DFT results

When Bi2PdBa7O2 [I4/mmm] is calculated with r2SCAN+rVV10, the absolute value of the nuclear quadrupole coupling constant of oxygen is 1.46 MHz and the max. NQR freq. (O) is 0.438 MHz.
When Zn4Pt3Mn [I4/mmm] is calculated with DFT (r2SCAN), the electronic density of states N(EF) with SO coupling is 0.33 per eV per atom and the cohesive energy per atom with spin-orbit coupling (SOC) is 3.55 eV/atom.
When phosphorus trifluoride (PF3) [Pnma] is calculated with r2SCAN+rVV10, the V/N is 16 Å³/atom.
When AlZn3Rh4 [P4/mmm] is calculated with DFT (r2SCAN), the electric field gradient Vzz at Al is -0.08 ×10²¹ V/m², the aluminum electric field gradient (EFG) asymmetry parameter is 0.00, the absolute value of the nuclear quadrupole coupling constant of aluminum is 0.282 MHz and the max. NQR freq. (Al) is 0.085 MHz.
We ran PBEsol+DMFT at 600 K on Mn2Sr2O5 [Pbam] and found that its proportion of states on the magnetic ions at that gap's poorer edge is 62 %.
We ran DFT (r2SCAN) on AuBaP [P-6m2] ([0001] axis strained uniaxially by +0.5%) and found that its length of lattice vector a is 4.411 angstrom, its cell length c is 13.78 angstrom, its density is 7.835 g cm⁻³, its mean NN distance is 2.839 angstrom, its shortest P–X distance (X in the first shell) is 2.547 angstrom and its first-shell P bond distance (max.) is 2.547 angstrom.
When ordered Cd0.5Hg0.5Te [Pmn2_1] is calculated with DFT (PBEsol), the Γ-point frequency of the computational cell's topmost phonon branch is 154.3 1/cm and the formation energy referenced to the P42/mnm phases of CdTe and HgTe is 3.861 meV/atom.
We ran r2SCAN+rVV10 on Rb3Pa3TiS8 [R-3m] and found that its distance to the convex hull is 78 meV/atom, its atomization energy per atom is 5.23 eV/atom, its density is 4.95 g cm⁻³ and its formation energy with SOC is -1.727 eV/atom.
When (NH4)2SnCl6 [Fm-3m] is calculated with r2SCAN+rVV10, the distance to the convex hull is 0.0 meV/atom, the atomization energy per atom is 3.23 eV/atom, the density is 2.50 g cm⁻³ and the formation energy with SOC is -0.897 eV/atom. In the lab, it shows a density of 2.4 g/cm³ (cubic, single crystal, 292 K) and a formation enthalpy of -295.6 kcal/mol (298 K).
We ran PET-OMat-S (machine-learned potential) on ZnPt3V2 [P4/mmm] and found that its V/N is 14 Å³/atom.
We ran hybrid DFT (HSE06) on Sn4S6SeTe [P3m1] (on the lattice of Zr4S6SeTe) and found that its calculated band gap Eg is 0.0 eV.
We ran DFT (r2SCAN) on Ag4LaBa3 [Pm] (remark: metallic, and in good metals electrons carry most of the heat) and found that its B/G ratio is 2.88, its longitudinal sound velocity is 2.59 km s⁻¹, its shear wave velocity is 1.26 km s⁻¹, its average sound velocity is 1.42 km s⁻¹, its θD is 130 K and its κ_min is 0.27 W/(m·K).
We ran r2SCAN+rVV10 on Na2O(110) (Fm-3m) on ZnSe(110) (F-43m) and found that its interface separation energy is 1.36 J m⁻², its closest atomic contact across the interface is 1.97 angstrom and its interface dipole Δ is -3.25 eV.
We ran rev-vdW-DF2 on TiSOCl6 [P-1] (biaxially strained by -3% in the (001) plane) and found that its calculated smallest direct gap is 2.311 eV.
When AlAuS2 [R-3m] is calculated with rev-vdW-DF2, the K0 is 82 GPa.
When Sr3ScB3O9 [R-3] (at a temperature of 600 K) is calculated with DFT (r2SCAN), the κL is 1.3 W/(m·K), the isotopically pure lattice thermal conductivity is 1.3 W/(m·K), the lattice thermal conductivity of a polycrystal with 100 nm grains is 1.2 W/(m·K), the thermal diffusivity of the lattice is 0.43 mm²/s, the CV is 2.94 MJ/(m³ K) and the anharmonic phonon line width in % of frequency (heat-capacity-weighted average) is 5.8.
When InB3Sb4 [Cm] is calculated with hybrid DFT (HSE06), the ΔEf is 0.4 eV/atom.
When a crystalline MoNi gate electrode on a-ZrO2, with 2 O/nm² at the interface is calculated with r2SCAN with HSE06 band edges (remark: a learned potential made the glass; doubtful), the hole barrier height is 3.649 eV.
We ran r2SCAN+rVV10 on iron monoaluminide (FeAl) [P4/mmm] and found that its V/N is 12 Å³/atom. When FeAl (Pm-3m) is measured, the volume is 12.32 Å³/atom (diffraction).
We ran DFT (PBEsol) on Nb6InBi [Pm-3] and found that its V/N is 18 Å³/atom.
When Zn3ZrMg [Cmcm] is calculated with DFT (r2SCAN), the maximum ρλ over the transport axes is 35.9 ×10⁻¹⁶ Ω m².
When Al9Ir3Hf2 [Cmcm] is calculated with DFT (r2SCAN), the V/N is 16 Å³/atom.
We ran DFT (r2SCAN) on Pd10LaSr [Pmmm] and found that its V/N is 18 Å³/atom.
We ran r2SCAN+rVV10 on the 119Sn Mössbauer effect in SnMg3Br8 [R-3m] and found that its isomer shift (IS) at the Sn site relative to CaSnO3 or SnO2 is 4.32 mm/s, its ΔEQ(Sn) is -0.20 mm/s, its electric field gradient Vzz at Sn is 2.36 ×10²¹ V/m² and its tin electric field gradient (EFG) asymmetry parameter is 0.00.
We ran r2SCAN+U on WMgLa2O6 [P-1] and found that its B/G ratio is 2.87, its longitudinal sound velocity is 5.43 km s⁻¹, its shear wave velocity is 2.65 km s⁻¹, its average sound velocity is 2.98 km s⁻¹, its θD is 380 K and its κ_min is 1.1 W/(m·K).
When distorted perovskite strontium hafnium sulfide is calculated with DFT (r2SCAN), the rms displacement of S along the a axis at 298 K is 0.095 angstrom, the RMS atomic displacement (S, b axis, 298 K) is 0.096 angstrom and the rms displacement of S along c at 298 K is 0.098 angstrom.
When galena (lead sulfide) is calculated with B3LYP (remark: negative for an imaginary frequency, so the structure is unstable in this method), the TO phonon frequency at Γ is -55.3 1/cm. When PbS (Fm-3m) is measured, the zone-centre TO phonon is 8.2 meV (far-infrared reflection).
We ran DFT (r2SCAN) on Ga2Ag3Sr2 [Cmcm] and found that its g(EF) is 0.41 per eV per atom.
We ran r2SCAN + SOC on beta-BiKSe2 (remark: The undoped crystal's own electrons and holes change the coefficient by 10 μV/K or more up to 10¹⁹ per cm³ at 900 K, and the second set's often at heavier doping and lower temperature too. Those values, of which some even have their sign reversed, hang on the gap, and on giving electrons and holes the same relaxation time. r2SCAN usually makes a gap too narrow. HSE06 gives these bands a gap of 1.17 eV) and found that its σaa/τ at zero doping and T = 600 K is 0.0026 ×10¹⁸ per Ω m s, its σaa/τ at zero doping and T = 900 K is 0.090 ×10¹⁸ per Ω m s, its ratio of c-axis electrical conductivity to relaxation time at 600 K without doping is 0.00022 ×10¹⁸ per Ω m s and its ratio of c-axis electrical conductivity to relaxation time at 900 K without doping is 0.0061 ×10¹⁸ per Ω m s.
We ran PET-OMat-S (machine-learned potential) on Ni5Pd4Fe2Mn [P4/mmm] and found that its ΔEf is -0.1 eV/atom.
We ran r2SCAN + SOC on p-type conduction in titanium orthosilicate (TiSiO4) [F-43m] and found that its 900 K Seebeck coefficient when doped to 1e+18 carriers per cubic centimeter is 848 μV K⁻¹, its 900 K Seebeck coefficient when doped to 1e+19 carriers per cubic centimeter is 650 μV K⁻¹, its 900 K Seebeck coefficient when doped to 1e+20 carriers per cubic centimeter is 451 μV K⁻¹ and its 900 K Seebeck coefficient when doped to 1e+21 carriers per cubic centimeter is 252 μV K⁻¹.
We ran r2SCAN+U on NaZnFe2P3O12 [P2_12_12_1] and found that its mean atoms-in-molecules (AIM) basin volume for Na is 8.9 Å3, its mean atoms-in-molecules (AIM) basin volume for Zn is 9.3 Å3, its mean atoms-in-molecules (AIM) basin volume for Fe is 8.8 Å3, its mean atoms-in-molecules (AIM) basin volume for P is 2.8 Å3 and its mean atoms-in-molecules (AIM) basin volume for O is 15.8 Å3.